Calculated properties

| formula | space group | system | expt. | functional | remark | result |
|---|---|---|---|---|---|---|
| HfFeCo₂ | Fm3̄m | - | - | DFT-r2SCAN | - | ρ_calc 10.67 g/cm³; cohesion energy 5.35 eV/atom; electronic density of states at the Fermi level N(EF) 0.405 per eV per atom |
| TaP | I4₁md | - | a = 3.32, c = 11.34 Å (body-centred tetragonal, non-centrosymmetric, single crystal, 300 K, x-ray diffraction), density = 10.9 g/cm³ (NbAs type) | DFT-PBEsol | - | lattice parameter along the a axis 3.311 Å; c-axis lattice parameter 11.29 Å; ρ_calc 11.38 g/cm³; average distance from each atom to its closest neighbor 2.511 Å |
| MgVPCl | P4/mmm | at the lattice parameters of MgVPBr | - | DFT-PBEsol | - | largest on-site spin moment 2.611 μ_B |
| orthorhombic SiS₂ | - | - | - | r2SCAN+rVV10 with independent particles and HSE06's gap, at long wavelengths | - | IPA birefringence Δn(0) in the static limit 0.198; static refractive index in the independent-particle approximation 2.07 |
| LaCo₂SiB | I4mm | - | - | DFT-r2SCAN | - | ρ_calc 6.61 g/cm³; cohesion energy 5.34 eV/atom; electronic density of states at the Fermi level N(EF) 0.482 per eV per atom |
| Ti₂PTe₂ | R3̄m | - | - | DFT-r2SCAN | - | net transport spin polarization along the majority-spin direction 0.0 %; min. plasma freq. over all directions 1.99 eV; largest principal value of the plasma frequency tensor 3.80 eV; ρλ product 21.8 10⁻¹⁶ Ω m²; ρλ figure of merit along the optimum axis 16.6 10⁻¹⁶ Ω m²; ρ0λ along the worst transport axis 58.1 10⁻¹⁶ Ω m² |
| La₂MgCu₂ | P4/mbm | - | - | DFT-r2SCAN | - | ρ_calc 5.78 g/cm³; energy above the convex hull of competing phases -7 meV per atom; cohesion energy 3.65 eV/atom; electronic density of states at the Fermi level N(EF) 0.92 per eV per atom |
| A15 V3Si | Pm-3n | - | - | PET-OMAD-S (machine-learned potential) | without LO-TO splitting | highest Γ-point phonon frequency 353 cm^-1 |
| B₂O₃ | R3̄c | 2D form, thickness 1 layer | - | r2SCAN+rVV10 | - | energy of cleavage 0.30 J/m² |
| Heusler Pd₂MnIn | - | - | - | DFT-r2SCAN | - | ρ_calc 9.80 g/cm³; energy above the convex hull of competing phases -4 meV per atom; cohesion energy 4.02 eV/atom; electronic density of states at the Fermi level N(EF) 0.41 per eV per atom |
| BeB2Te4 | I-4 | no spin | - | DFT-r2SCAN | - | ρ_calc 5.69 g/cm³; cohesion energy 3.54 eV/atom |
| paramelaconite (Cu₄O₃) | - | - | density = 6.04 g/cm³ (paramelaconite, tetragonal) | DFT-PBE | - | ρ_calc 5.80 g/cm³; energy above the convex hull of competing phases 6 meV per atom; cohesion energy 3.84 eV/atom; electronic density of states at the Fermi level N(EF) 0.28 per eV per atom |
| Pb₂ZnSTe₂ | P3̄m1 | - | - | DFT (LDA) | - | mean atomic volume 26.1 A^3/atom |
| hexagonal close-packed Os | - | - | - | DFT-PBEsol | - | DOS within ~0.2 eV of EF 0.588 states/eV per atom; ħω_p (directional average) 8.576 eV; unscreened plasma energy in the basal plane 8.083 eV; c-axis unscreened plasma energy 9.487 eV; direction-averaged resistivity scaling figure of merit (ρ0λ) 5.511 10⁻¹⁶ Ω m²; in-plane ρλ product 6.386 10⁻¹⁶ Ω m² |
| Cs₆O₂Te | P3̄1m | - | - | the Wannier-Mott model (on r2SCAN's masses and permittivity) | - | Wannier–Mott exciton Rydberg energy Ry* 0.350 eV; Wannier exciton Bohr radius aX 5.6 Å |
| HfZrSn₂S₈ | Pm | 2D form, 2L | - | rev-vdW-DF2 | - | energy of cleavage 0.31 J/m² |
| InP, doped with 10^16.5 cm⁻³ Be, grown at 1000 °C with anion share 0.7 | - | - | - | r2SCAN | - | log10 of the hole concentration in cm⁻³ 16.49; acceptor transition level relative to the VBM 0.0331 eV; log10 of the compensating charge density in e/cm³ 13.67; solute supersaturation Δμ -0.608 eV |
| AcPtGa | P6̄2m | (112̄0) facet | - | RPBE | - | activation barrier Ea for dissociating gaseous H₂ on the surface, calculated with the RPBE functional 0.28 eV; ETS for H₂ dissociation in RPBE 0.28 eV; dissociative chemisorption energy of H₂ with fragments on neighbouring sites at the RPBE level -0.24 eV |
| LiSbS₂ | P2₁/m | - | - | r2SCAN+rVV10 | - | ρ_calc 3.55 g/cm³; energy above the convex hull of competing phases 55 meV per atom; cohesion energy 3.38 eV/atom |
| TiSnS4 | P2/m | sheet, 4 layers | - | PBE+D3(BJ) | - | energy of cleavage 0.44 J/m² |
| (P₃N₃Br₂Cl₄)(Br₂) | Cm | - | - | r2SCAN+D4 | - | ρ_calc 2.70 g/cm³; energy above the convex hull of competing phases 54 meV per atom |
| ordered Sc₀.₅Ga₀.₅N | R3̄m | under 4 GPa | - | HSE03 | - | computed min. direct gap 4.020 eV |
| Tl₂S | P3̄m1 | - | Tl2S (carlinite, R-3): density = 8.1 g/cm³ | vdW-DF-cx | - | ρ_calc 8.24 g/cm³; energy above the convex hull of competing phases 15 meV per atom; electronic density of states at the Fermi level N(EF) 0.08 per eV per atom |
| D022 NbNi₃ | - | - | a = 3.624, c = 7.406 Å (γ'' (body-centred tetragonal)) | DFT-PBEsol | - | ρ_calc 9.391 g/cm³; average distance from each atom to its closest neighbor 2.539 Å; lattice parameter along the a axis 3.590 Å; c-axis lattice parameter 7.381 Å; average Ni-site bond length (12 nearest neighbors) 2.562 Å |
| SrMg₂P₂ | I4/mmm | - | - | DFT-HSE06 | - | computed smallest valence-to-conduction band separation at the same k-point 1.97 eV; ρ_calc 2.92 g/cm³; energy above the convex hull of competing phases 140 meV per atom |
| anti-NiAs-type NbN | - | +1% (0001) biaxial strain | - | DFT-PBEsol | - | lattice strain Δd/d0 of the (0001) planes -0.541 % |
| CuNiAl₃ | P3m1 | - | - | PET-OMat-S (machine-learned potential) | - | lowest ω_opt(Γ) (< 0 if imaginary) 159.7 cm^-1 |
| ScZrBe2C2 | P-6m2 | - | - | DFT-r2SCAN | - | r2SCAN resistivity of a square wire of width 8 nm at 300 K 24.3 μΩ-cm |
| Lu₂OCl | P3̄m1 | - | - | r2SCAN+rVV10 | - | ρ_calc 7.68 g/cm³; cohesion energy 5.68 eV/atom |
| Pu | I4/mmm | - | - | DFT-PBE | - | site magnetic moment (max.) 4.65 μ_B; spontaneous magnetization 0.00 T; unsigned degree of spin polarisation at EF 0.0 %; energy of the lowest non-ferromagnetic order relative to the ferromagnetic state -196.7 meV per magnetic atom |
| CaF2 | Fm-3m | - | smallest direct gap = 11.7 eV (fluorite, single crystal, Γ15-Γ1 interband transition, above exciton peak, reflection spectra) | DFT (LDA) | - | computed min. direct gap 7.285 eV |
| Nb4BCS2 | P-3m1 | - | - | DFT-r2SCAN | - | net transport spin polarization along the majority-spin direction 0.0 %; min. plasma freq. over all directions 3.42 eV; largest principal value of the plasma frequency tensor 5.23 eV; ρλ product 13.4 10⁻¹⁶ Ω m²; ρλ figure of merit along the optimum axis 11.0 10⁻¹⁶ Ω m²; ρ0λ along the worst transport axis 23.8 10⁻¹⁶ Ω m² |